Al<sub>2</sub>Ba<sub>3</sub>N<sub>4</sub> in C2/c, at 600 K by r2SCAN meta-GGA -> lattice thermal conductivity 1.4 W/(m K), isotopically pure lattice thermal conductivity 1.4 W/(m K), lattice thermal conductivity in 100 nm grains 1.3 W/(m K), lattice thermal diffusivity 0.62 mm²/s, isochoric heat capacity 2.23 MJ/(m³ K), heat capacity weighted anharmonic linewidth percent of frequency 5.6
Au<sub>2</sub>CoF<sub>8</sub> in P2<sub>1</sub>/c by r2SCAN+U -> bulk over shear modulus 1.73, longitudinal sound speed 2.70 km/s, transverse sound speed 1.54 km/s, mean sound speed 1.72 km/s, Debye temperature 212 K, minimum lattice thermal conductivity 0.55 W/(m K)
Ta<sub>2</sub>Tl<sub>4</sub>S<sub>11</sub> in P-1 by r2SCAN meta-GGA -> cohesive energy 3.99 eV per atom
ZnBa<sub>2</sub>Si<sub>2</sub>O<sub>7</sub> in C2/c by r2SCAN meta-GGA -> volume 14.9 Å³ per atom [measured: volume 14.81 Å³/atom (293 K, diffraction)]
Ba2CoAuN in P4/mmm by r2SCAN meta-GGA -> bulk modulus 61 GPa
C<sub>4</sub>H<sub>16</sub>I<sub>4</sub>N<sub>2</sub>O<sub>2</sub>Pb in P2<sub>1</sub>/c by r2SCAN+rVV10 -> mean Bader basin volume (N) 12.9 Å³, mean Bader basin volume (H) 4.8 Å³, mean Bader basin volume (Pb) 26.5 Å³, mean Bader basin volume (C) 7.8 Å³, mean Bader basin volume (O) 16.5 Å³, mean Bader basin volume (I) 50.7 Å³
YAgSeS in P21, electrons by r2SCAN with spin–orbit coupling -> highest power factor over relaxation time (300 K) 10 ×10¹⁰ W/(m K² s), highest power factor over relaxation time (600 K) 35 ×10¹⁰ W/(m K² s), highest power factor over relaxation time (900 K) 63 ×10¹⁰ W/(m K² s)
SrKB<sub>12</sub> in Fm-3m by r2SCAN meta-GGA -> states at the Fermi level 0.11 per eV per atom